DFT results

When h-BN in P63/mmc is calculated with r2SCAN+rVV10, the bulk modulus without zero-point or thermal effects is 35 GPa, the B(0 K) is 34 GPa, the B(300 K) is 31 GPa, the Cp(300 K) is 19.8 J/(mol K) and the heat capacity per unit mass at 300 K is 0.794 J/(g K). Measurements on it find a bulk modulus of 36 GPa (h-BN) and a heat capacity of 19.7 J/(mol K) (298.15 K, evaluated compilation).
We ran PBEsol+DMFT on PdAu in Pm-3m, #221 and found that its γ is 2.912 mJ/(mol K²).
When K2ReS4 in P21/m, #11 is calculated with r2SCAN+rVV10, the energy above hull (E_hull) is 43 meV/atom, the E_coh is 4.08 eV atom⁻¹, the electronic DOS g(EF) is 0.41 per eV per atom, the bare electronic specific heat coefficient γ is 6.72 mJ/(mol K²), the crystallographic density Dx is 3.46 g/cm^3 and the formation energy with SOC is -0.903 eV atom⁻¹.
When Y2AgGa3 in Cm, #8 is calculated with r2SCAN meta-GGA, the energy above hull (E_hull) is 30 meV/atom, the E_coh is 3.91 eV atom⁻¹, the electronic DOS g(EF) is 0.44 per eV per atom, the bare electronic specific heat coefficient γ is 6.18 mJ/(mol K²) and the crystallographic density Dx is 6.66 g/cm^3.
We ran r2SCAN+rVV10 on germanium antimonide (GeSb) in C2/m, #12 and found that its isochoric heat capacity CV at T = 50 K is 19.2 J/(mol K), its isochoric heat capacity CV at T = 100 K is 34.4 J/(mol K), its isochoric heat capacity CV at T = 200 K is 44.8 J/(mol K), its isochoric heat capacity CV at T = 298 K is 47.4 J/(mol K), its isochoric heat capacity CV at T = 600 K is 49.2 J/(mol K) and its isochoric heat capacity CV at T = 1000 K is 49.6 J/(mol K).
When PtNi2Pb in I-4m2, #119 (on the lattice of PtNi2Ga) is calculated with PBEsol+DMFT, the γ is 5.116 mJ/(mol K²).
We ran r2SCAN, harmonic on Zr3SiO8 in I-42m, #121 and found that its r2SCAN first phonon gap ω_top/ω_bottom (no gap = 1) is 1.02, its zero-point energy (ZPE) calculated with r2SCAN is 78.6 meV/atom and its r²SCAN-calculated S_vib at 298 K is 191 J/(mol K).
We ran r2SCAN+U on CaEuCr2O6 in Pmn21, #31 and found that its energy above hull (E_hull) is 21 meV/atom, its electronic DOS g(EF) is 0.41 per eV per atom, its bare electronic specific heat coefficient γ is 9.7 mJ/(mol K²) and its crystallographic density Dx is 6.00 g/cm^3.
When Ti4Pd5 in P63/mcm, #193 is calculated with r2SCAN meta-GGA, the energy above hull (E_hull) is 68 meV/atom, the E_coh is 4.88 eV atom⁻¹, the electronic DOS g(EF) is 0.84 per eV per atom, the bare electronic specific heat coefficient γ is 17.91 mJ/(mol K²) and the crystallographic density Dx is 8.59 g/cm^3.
We ran PBEsol+DMFT on PtNi7 in P-6m2, #187 (+1.2% biaxial strain in the (0001) plane) and found that its γ is 151.68 mJ/(mol K²).
When CTi2 in P-3m1, #164 is calculated with PBEsol+DMFT, the γ is 4.665 mJ/(mol K²).
We ran r2SCAN+rVV10 on Zr2Te3 in R-3 and found that its energy above hull (E_hull) is 2 meV/atom, its E_coh is 4.97 eV atom⁻¹, its electronic DOS g(EF) is 0.43 per eV per atom, its bare electronic specific heat coefficient γ is 5.05 mJ/(mol K²), its crystallographic density Dx is 6.62 g/cm^3 and its formation energy with SOC is -1.069 eV atom⁻¹.
When tungsten pentoxide (W2O5) in Cmmm, #65 is calculated with r2SCAN+U, the electronic DOS g(EF) is 0.12 per eV per atom, the bare electronic specific heat coefficient γ is 1.89 mJ/(mol K²), the crystallographic density Dx is 7.94 g/cm^3 and the DOS at the Fermi level (SOC included) is 0.12 per eV per atom.
We ran r2SCAN meta-GGA on Mn5Pd6Cu in Immm and found that its energy above hull (E_hull) is 0.0 meV/atom, its E_coh is 4.22 eV atom⁻¹, its electronic DOS g(EF) is 0.18 per eV per atom, its bare electronic specific heat coefficient γ is 5.0 mJ/(mol K²) and its crystallographic density Dx is 9.34 g/cm^3.
We ran r2SCAN meta-GGA on Ba2InSbO6 in Fm-3m, #225 and found that its vibrational entropy at 50 K is 19 J/(mol K), its vibrational entropy at 100 K is 71 J/(mol K), its vibrational entropy at 200 K is 169 J/(mol K), its vibrational entropy at 298 K is 246 J/(mol K), its vibrational entropy at 600 K is 402 J/(mol K) and its vibrational entropy at 1000 K is 525 J/(mol K).
We ran r2SCAN meta-GGA on MgSn2O5 in Cmcm and found that its isochoric heat capacity CV at T = 50 K is 18.4 J/(mol K), its isochoric heat capacity CV at T = 100 K is 56.8 J/(mol K), its isochoric heat capacity CV at T = 200 K is 116.0 J/(mol K), its isochoric heat capacity CV at T = 298 K is 149.6 J/(mol K), its isochoric heat capacity CV at T = 600 K is 184.0 J/(mol K) and its isochoric heat capacity CV at T = 1000 K is 193.6 J/(mol K).
We ran r2SCAN meta-GGA on MoRu3 in Imm2, #44 and found that its energy above hull (E_hull) is 32 meV/atom, its E_coh is 6.15 eV atom⁻¹, its electronic DOS g(EF) is 0.83 per eV per atom, its bare electronic specific heat coefficient γ is 7.80 mJ/(mol K²) and its crystallographic density Dx is 11.86 g/cm^3.
When VMoF6 in R-3 is calculated with r2SCAN+U, the isochoric heat capacity CV at T = 50 K is 27.2 J/(mol K), the isochoric heat capacity CV at T = 100 K is 75.2 J/(mol K), the isochoric heat capacity CV at T = 200 K is 136.0 J/(mol K), the isochoric heat capacity CV at T = 298 K is 164.0 J/(mol K), the isochoric heat capacity CV at T = 600 K is 188.8 J/(mol K) and the isochoric heat capacity CV at T = 1000 K is 196.0 J/(mol K).
We ran r2SCAN meta-GGA on PdCrS2 in P63/mmc, #194 and found that its energy above hull (E_hull) is 216 meV/atom, its E_coh is 3.94 eV atom⁻¹, its electronic DOS g(EF) is 0.48 per eV per atom, its bare electronic specific heat coefficient γ is 4.52 mJ/(mol K²) and its crystallographic density Dx is 5.66 g/cm^3.
We ran r2SCAN meta-GGA on CoPd12Cu6 in R-3 and found that its energy above hull (E_hull) is 28 meV/atom, its E_coh is 4.13 eV atom⁻¹, its electronic DOS g(EF) is 0.78 per eV per atom, its bare electronic specific heat coefficient γ is 35.1 mJ/(mol K²) and its crystallographic density Dx is 10.87 g/cm^3.
When La2PdAu3Zn4 in P-4m2, #115 is calculated with r2SCAN meta-GGA, the energy above hull (E_hull) is 27 meV/atom, the E_coh is 3.44 eV atom⁻¹, the electronic DOS g(EF) is 0.62 per eV per atom, the bare electronic specific heat coefficient γ is 14.7 mJ/(mol K²), the crystallographic density Dx is 10.09 g/cm^3 and the formation energy with SOC is -0.647 eV atom⁻¹.
We ran r2SCAN meta-GGA on Zr3Co6Ge2 in Im-3m, #229 and found that its energy above hull (E_hull) is 74 meV/atom, its E_coh is 5.22 eV atom⁻¹, its electronic DOS g(EF) is 0.76 per eV per atom, its bare electronic specific heat coefficient γ is 19.6 mJ/(mol K²) and its crystallographic density Dx is 8.08 g/cm^3.
When Fe3Al5 in Cmmm is calculated with PBEsol+DMFT, the γ is 24.248 mJ/(mol K²).
We ran r2SCAN meta-GGA on Sc6As2Te3S in C2/m, #12 and found that its energy above hull (E_hull) is 46 meV/atom, its E_coh is 4.88 eV atom⁻¹, its electronic DOS g(EF) is 0.44 per eV per atom, its bare electronic specific heat coefficient γ is 12.5 mJ/(mol K²), its crystallographic density Dx is 5.16 g/cm^3 and its formation energy with SOC is -1.567 eV atom⁻¹.
We ran r2SCAN+rVV10 on melt-quenched amorphous C80H15B5 (density 1.950 g/cm³) (remark: a learned potential made the glass) and found that its S_vib(300 K) is 0.719 k_B per atom and its phonon zero-point energy is 182 meV/atom.
When AgCuIn2Se4 in I-4, #82 is calculated with r2SCAN+rVV10, the vibrational entropy at 50 K is 63.2 J/(mol K), the vibrational entropy at 100 K is 143.2 J/(mol K), the vibrational entropy at 200 K is 259.2 J/(mol K), the vibrational entropy at 298 K is 333.6 J/(mol K), the vibrational entropy at 600 K is 470.4 J/(mol K) and the vibrational entropy at 1000 K is 572.0 J/(mol K).
We ran DFT (PBEsol) on TiAu2In in Fm-3m and found that its lowest optical phonon frequency at Γ (imaginary shown as negative) is 84.17 cm-1, its mean linear expansion coefficient α at 300 K is 14.76 ×10⁻⁶ K⁻¹, its macroscopic Grüneisen parameter at 300 K is 2.754, its molar heat capacity at constant pressure and 300 K is 102.28 J/(mol K) and its S(298.15 K) is 188.96 J/(mol K).
When Co8Cu in I4/mmm, #139 is calculated with r2SCAN meta-GGA, the energy above hull (E_hull) is 53 meV/atom, the E_coh is 4.58 eV atom⁻¹, the electronic DOS g(EF) is 0.62 per eV per atom, the bare electronic specific heat coefficient γ is 13.05 mJ/(mol K²) and the crystallographic density Dx is 9.06 g/cm^3.
We ran r2SCAN meta-GGA on ordered CuGa0.5Al0.5 in Pmmn, #59 and found that its energy above hull (E_hull) is 70 meV/atom, its E_coh is 3.67 eV atom⁻¹, its electronic DOS g(EF) is 0.16 per eV per atom, its bare electronic specific heat coefficient γ is 0.76 mJ/(mol K²) and its crystallographic density Dx is 7.10 g/cm^3.
When Co2Ni2Cu3 in Imm2, #44 (-1% uniaxial strain along [001]) is calculated with PBEsol+DMFT, the γ is 121.10 mJ/(mol K²).
When Rb2U2NpS6 in C2/m, #12 is calculated with r2SCAN+rVV10, the energy above hull (E_hull) is 8 meV/atom, the E_coh is 5.21 eV atom⁻¹, the electronic DOS g(EF) is 0.14 per eV per atom, the bare electronic specific heat coefficient γ is 3.6 mJ/(mol K²) and the crystallographic density Dx is 5.31 g/cm^3.
When La2Ir3AgGa4 in P-4m2, #115 is calculated with r2SCAN meta-GGA, the energy above hull (E_hull) is 66 meV/atom, the E_coh is 5.03 eV atom⁻¹, the electronic DOS g(EF) is 0.80 per eV per atom, the bare electronic specific heat coefficient γ is 18.8 mJ/(mol K²), the crystallographic density Dx is 10.62 g/cm^3 and the formation energy with SOC is -0.681 eV atom⁻¹.